First-principles data

Formula	Symmetry	Case	experiment	Theory	Remark	Result
gamma-Fe2SiO4	Fd-3m	-	standard entropy 140.2 J/(mol K) (298 K, PPMS relaxation calorimetry), heat capacity 131.1 J/(mol K) (298 K, PPMS relaxation calorimetry)	harmonic phonons (r2SCAN, with PBEsol+U's Born charges)	-	ω_upper/ω_lower of the lowest phonon gap (r2SCAN, 1 if none) 1.03; zero-point vibrational energy (ZPVE) from the r2SCAN meta-GGA 76.9 meV per atom; r2SCAN vibrational entropy at 298 K 115.5 J/(mol K); harmonic heat capacity CV at 298 K (r2SCAN) 125.3 J/(mol K)
ScAl2B6	P6/mmm	-	-	DFT-r2SCAN	-	distance to the convex hull 38 meV per atom; E_coh per atom 5.71 eV atom⁻¹; D(EF) 0.18 per eV per atom; bare linear specific-heat coefficient γb 3.78 mJ/(mol K²); mass density 3.38 g/cm³
hexagonal In₃NiPt₂La₃	P6̄2m	(101̄0) surface plane, d_slab = 6.6 Å	-	PBEsol+DMFT	-	Sommerfeld coefficient 15.417 mJ/(mol K²)
orthorhombic Au₁₀Ag₂Sr	Fmmm	-	-	DFT-r2SCAN	-	distance to the convex hull 50 meV per atom; E_coh per atom 3.42 eV atom⁻¹; D(EF) 0.22 per eV per atom; bare linear specific-heat coefficient γb 6.8 mJ/(mol K²); mass density 15.01 g/cm³; energy of formation including the spin-orbit interaction -0.198 eV atom⁻¹
rhombohedral Zn₇Ti₆	R3̄m	-	-	DFT-r2SCAN	-	distance to the convex hull 17 meV per atom; E_coh per atom 3.21 eV atom⁻¹; D(EF) 0.60 per eV per atom; bare linear specific-heat coefficient γb 18.2 mJ/(mol K²); mass density 6.29 g/cm³
CoRu	R-3m	at 9 GPa	-	PBEsol+DMFT	-	Sommerfeld coefficient 9.186 mJ/(mol K²)
trigonal Rh₂OS₂	P3₂21	-	-	PET-MAD, harmonic, at constant volume, on a structure that the potential relaxed and DFT didn't	-	constant-volume heat capacity CV at 298 K (MLIP, harmonic approximation) 100.5 J/(mol K)
monoclinic Ca₂SiO₄	P2₁/c	-	heat capacity 128.6 J/(mol K) (β (larnite), 298.15 K)	DFT-r2SCAN	-	constant-volume heat capacity at 50 K 14.0 J/(mol K); constant-volume heat capacity at 100 K 51.1 J/(mol K); constant-volume heat capacity at 200 K 100.1 J/(mol K); constant-volume heat capacity at 298 K 126.0 J/(mol K); constant-volume heat capacity at 600 K 157.5 J/(mol K); constant-volume heat capacity at 1000 K 168.0 J/(mol K)
cubic Pt₄LaSi₁₂	Im3̄	-	-	DFT-r2SCAN	-	distance to the convex hull 45 meV per atom; E_coh per atom 5.33 eV atom⁻¹; D(EF) 0.56 per eV per atom; bare linear specific-heat coefficient γb 22.6 mJ/(mol K²); mass density 7.10 g/cm³; energy of formation including the spin-orbit interaction -0.470 eV atom⁻¹
trigonal GdLa₂O₃	P3̄m1	-	-	DFT-r2SCAN	-	distance to the convex hull 41 meV per atom; E_coh per atom 6.44 eV atom⁻¹; D(EF) 0.48 per eV per atom; bare linear specific-heat coefficient γb 6.78 mJ/(mol K²); mass density 8.25 g/cm³
amorphous B₂O₃-SiO₂-CaO (molar ratio 52.7:35.1:12.2)	-	-	-	r2SCAN+rVV10	a learned potential made the glass	vibrational entropy at 300 K 1.66 k_B per atom; E_ZPE 120 meV per atom
hexagonal Rh₆CaSbAs₃	P6̄m2	-	-	DFT-r2SCAN	-	distance to the convex hull 36 meV per atom; E_coh per atom 4.84 eV atom⁻¹; D(EF) 0.49 per eV per atom; bare linear specific-heat coefficient γb 12.6 mJ/(mol K²); mass density 9.34 g/cm³; energy of formation including the spin-orbit interaction -0.667 eV atom⁻¹